DFT results

formula  space group  system  method  remark  result  experiment
(001) SnBa$_2$Te$_2$S$_2$ surface  P2$_1$/m, #11  outermost layer Ba, subsurface Te  r2SCAN+rVV10  -  outer atoms move out from slab middle (Ba) -0.35 Å  -
La$_2$MgSiO$_6$  I4/m, #87  -  MACE-MPA-0 (machine-learned potential)  -  lowest optical phonon at the zone centre (negative if imaginary) -59.98 cm⁻¹  -
Al$_2$CoY  Cmcm, #63  -  r2SCAN  metallic, and in good metals electrons carry most of the heat  electronic thermal conductivity by Wiedemann Franz at 300 K 20 W/(m K); bulk over shear modulus 1.85; longitudinal sound speed 5.88 km/s; transverse sound speed 3.30 km/s; mean sound speed 3.67 km/s; Debye temperature 420 K; minimum lattice thermal conductivity 1.0 W/(m K)  -
Ho$_3$NdS$_6$  P2$_1$/m, #11  -  r2SCAN  -  bulk over shear modulus 2.10; longitudinal sound speed 4.67 km/s; transverse sound speed 2.52 km/s; mean sound speed 2.81 km/s; Debye temperature 293 K; minimum lattice thermal conductivity 0.66 W/(m K)  -
MoWTeSe$_3$  P$\bar{6}$m2, #187  -  r2SCAN+rVV10  -  volume 21.8 Å³/atom  -
cadmoindite (In$_2$CdS$_4$)  -  at 300 K  r2SCAN  -  frequency below which heat is carried in 100 nm grains (50%) 47 cm-1; frequency below which heat is carried in 100 nm grains (90%) 136 cm-1  -
SnPdTe$_3$  P2$_1$/m, #11  -  r2SCAN+rVV10  -  plasma frequency 2.65 eV; rms Fermi velocity 4.66 ×10⁵ m/s; resistivity times mean free path 35.2 ×10⁻¹⁶ Ω m²; lowest plasma frequency 2.56 eV; highest plasma frequency 2.80 eV; resistivity times mean free path along best axis 32.3 ×10⁻¹⁶ Ω m²  -
ferroelectric NaNO$_2$  -  -  r2SCAN0  -  bulk modulus 31 GPa  bulk modulus 21.9 GPa (single crystal, X-ray diffraction in a diamond anvil cell)
LaY4Sc2  P1  -  r2SCAN  -  mean Bader basin volume (La) 36.6 Å³; mean Bader basin volume (Y) 29.6 Å³; mean Bader basin volume (Sc) 33.6 Å³  -
CuSbS3  R-3  Cu vacancy  r2SCAN+rVV10 with HSE06 band edges  -  transition level above valence band (0/-1) 0.85 eV; transition level below conduction band (0/-1) 0.02 eV  -
(001) Ni$_2$Co$_3$Fe$_2$ surface  C2/m, #12  outermost layer Co, subsurface Ni  r2SCAN  -  surface energy 2.54 J/m2  -
Ag$_3$Sn(001) (Pmmn)/Pd$_{16}$S$_7$(110) (I$\bar{4}$3m) stack  -  -  r2SCAN+rVV10  -  work of separation 2.29 J/m²; shortest distance across 2.51 Å  -
Ru(10$\bar{1}$1) (P6$_3$/mmc)/MnF$_2$(100) (P4$_2$/mnm) stack  -  -  r2SCAN+rVV10  -  shortest distance across 2.15 Å; interface dipole -0.699 eV  -
VF$_4$  I4/mmm, #139  -  r2SCAN+U+rVV10  -  largest atomic moment 0.76 μB; magnetisation 0.00 T; lead of parallel spins over the best other order -31 meV per magnetic atom  -
CsK2BO3  Pmmn  -  r2SCAN  -  mean Bader charge (Cs) 0.83 e; mean Bader charge (K) 0.82 e; mean Bader charge (B) 2.37 e; mean Bader charge (O) -1.62 e  -
Co$_2$ZnSbO$_6$  P1, #1  -  r2SCAN+U  -  elastic constant (C44) 40.1 GPa; elastic constant (C55) 37.0 GPa; elastic constant (C66) 79.7 GPa; elastic constant (C14) -13.1 GPa; elastic constant (C15) -13.9 GPa; elastic constant (C16) 10.3 GPa  -